Computed values

[r²SCAN+rVV10] calcium indium antimonide (Ca3In2Sb4) [Pnnm]: average Bader volume of Ca = 15.3 Å^3, average Bader volume of In = 25.6 Å^3, average Bader volume of Sb = 44.6 Å^3
[Boltzmann equation in r²SCAN+U, with Mn's mass set to 24.3] magnesium manganese oxide (Mg8Mn3O11) [R-3m], temperature: 300, mass of: Mn, mass: 24.3: mean relative phonon linewidth at room temperature (BTE, r2SCAN+U, one element's mass changed) = 1.08 %, ratio of four-phonon to total scattering for heat-transporting modes at room temperature in an r2SCAN+U BTE calculation with the mass of one atomic species altered = 13.3 %, phonon mean free path at 50% cumulative lattice thermal conductivity at room temperature (BTE, r2SCAN+U, one element's mass changed) = 17.1 nm
[DFT (r2SCAN)] Sc-Ru-Pt-Al compound ScRuPtAl [Pmmm]: small-sphere absorption in water over the 400–700 nm range = 15 μm²/μm³, small-sphere absorption in water over the 700–1350 nm range = 4.1 μm²/μm³
[DFT (r2SCAN)] lanthanum iridium aluminum boride (LaIr2AlB) [Cmcm]: computed band gap in the presence of spin-orbit coupling = 0.00 eV
[DFT (r2SCAN)] radium lutetium silver sulfide (RaLuAgS3) [C2/m]: effective mass of electrons = 0.47 m_0
[BLYP] lanthanum platinum palladium phosphide (La2PtPdP2) [P-6m2], +2% biaxial strain parallel to (0001): V/N = 23.4 Å^3/atom
[r²SCAN+rVV10 with HSE06 band edges] Sb4Se3S3 [Pmc2_1], selenium vacancy (V_Se), 2a site at (0, 0.05, 0.69) (remark: further charges may be stable): ε(2+/0) − E_v = 1.00 eV, E_c − ε(2+/0) = 0.49 eV
[r²SCAN+SOC] AgZnAsO4 [I-4], positive charge carriers (holes): absolute Seebeck coefficient S(T = 600 K) at doping level N = 1e+18 cm⁻³ = 806 μV/K, absolute Seebeck coefficient S(T = 600 K) at doping level N = 1e+19 cm⁻³ = 607 μV/K, absolute Seebeck coefficient S(T = 600 K) at doping level N = 1e+20 cm⁻³ = 409 μV/K, absolute Seebeck coefficient S(T = 600 K) at doping level N = 1e+21 cm⁻³ = 211 μV/K
[DFT (r2SCAN)] Ce3Si2 [P4/mbm]: enthalpy of formation = -0.64 eV/atom
[r²SCAN+rVV10] TlSbTeSe [R3m]: zz component of the Se electric-field-gradient tensor in its principal axis system = -2.62 ×10²¹ V/m², EFG asymmetry (Se) = 0.00
[DFT (r2SCAN)] Ti5Ge3N [P6_3/mcm]: temperature coefficient of resistivity at room temperature = 0.39 % per K, 77 K resistivity = 7.3 μΩ-cm, lowest 8 nm nanowire resistivity among the three axes at room temperature = 52 μΩ-cm, 300 K current-weighted mean free path of conduction electrons = 3.6 nm, transport relaxation time τ_tr (Drude model, 300 K) = 12 fs, electronic thermal conductivity from the Wiedemann–Franz law at room temperature = 11 W/(m K)
[r²SCAN+SOC] CoTa2S5 [Cmcm]: orbital contribution to the Co magnetic moment with spins oriented along the a axis = 0.071 μB, orbital contribution to the Ta magnetic moment with spins oriented along the a axis = -0.020 μB, Co orbital moment for magnetization along the b axis = 0.074 μB
[DFT (r2SCAN)] BaCuP2O7 [P-1], at a temperature of 600 K: median free path ℓ of the phonons that carry heat = 4.9 nm, median heat-carrier speed = 2.3 km/s, κ-weighted median phonon relaxation time = 1.9 ps
[DFT (r2SCAN)] Pb4SeTe3 [R-3m]: unit-cell edge length a = 4.558 Å, cell length c = 44.62 Å, mass density = 8.010 g/cc, average nearest-neighbor distance ⟨d_NN⟩ = 3.205 Å
[r²SCAN+rVV10] GdCBr [C2/m]: average Bader volume of Gd = 16.6 Å^3, average Bader volume of C = 14.0 Å^3, average Bader volume of Br = 35.7 Å^3
[r²SCAN+U] iron vanadate-I: elastic shear modulus = 43.4 GPa, modulus of elasticity in tension = 113 GPa, Poisson ratio (ν) = 0.31, mass density = 3.64 g/cc, K = 94.9 GPa, universal anisotropy factor A_U = 0.39 [experiment: density 3650 kg/m³, bulk modulus 80 GPa (give or take 4, by x-ray diffraction under pressure, on a single crystal)]